Computed values

Crystal & Symmetry & Case & experimental value & Theory & Remark & Result \\
\hline
InLa$_2$Te & Pmmm, no. 47 & - & - & r2SCAN+rVV10 & - & L* 67; redness (a*) 2; yellowness (b*) 8; C*$_{ab}$ 9 \\
PdSc$_2$Si$_3$ & P6$_3$/mmc, no. 194 & - & - & r2SCAN & - & net magnetic moment μ 0.0 Bohr magnetons per atom \\
CdTlFBr$_2$ & P2$_1$/m, no. 11 & (001) plane strained biaxially by +1% & - & r2SCAN+rVV10 & - & V/N 27 Å^3/atom \\
BiBa$_6$P$_3$ & P2$_1$/m, no. 11 & - & - & r2SCAN shifted to the HSE06 gap + spin-orbit coupling & - & calculated absorption onset relative to the band gap 0.10 eV; direct-transition absorption onset at α = 10 × 10⁴ cm⁻¹ 1.92 eV; α$_{direct}$ at λ = 589 nm 13 per μm; ideal solar cell efficiency η (thickness L = 0.5 μm, direct absorption) 24.3 % \\
NiHg & Pm$\bar{3}$m, no. 221 & - & - & RPA@PBEsol & doubtful: it includes the strain energy of another functional's geometry & formation enthalpy 0.1 eV per atom \\
InYBa$_2$Se$_5$ & Cmc2$_1$, no. 36 & - & - & r2SCAN+rVV10 and r2SCAN & - & conduction-band Fröhlich electron–phonon coupling constant 1.12; electron polaron stabilization energy 25 meV; effective mass of the electron polaron 0.30 m_e; Frohlich coupling strength for holes 2.06; binding energy of the hole polaron 47 meV; polaronic hole mass 1.3 m_e \\
InCoFe$_2$N & P4/mmm, no. 123 & - & - & r2SCAN & - & d$_{NN}$(Fe–N) 1.93 Å; d$_{NN}$(Co–N) 1.96 Å; d$_{NN}$(Co–In) 2.72 Å \\
Al$_{16}$Zn$_8$Li$_{16}$Se$_{37}$S$_2$ & P1, no. 1 & (1$\bar{1}$1)-oriented surface & - & r2SCAN & - & surface energy γ 0.6 J m-2 \\
MoMgN$_2$ & R3m, no. 160 & - & MoMgN2 (P63/mmc): volume = 9.68 Å³/atom (298 K, diffraction) & r2SCAN & - & V/N 10 Å^3/atom \\
Pm-3m RbCaF3(110) on F-43m BP(110) & - & - & - & r2SCAN+rVV10 with HSE06 band edges & - & valence band discontinuity ΔE$_v$ (positive if higher in the film) -5.81 eV; conduction band discontinuity ΔE$_c$ (positive if higher in the film) 0.96 eV \\
K4AgCu3F12 & Im-3m & - & - & HSE06 & - & calculated band gap 0.1 eV \\
4H-Ag & - & - & - & r2SCAN & - & DOS(E$_F$) 0.26 per eV per atom \\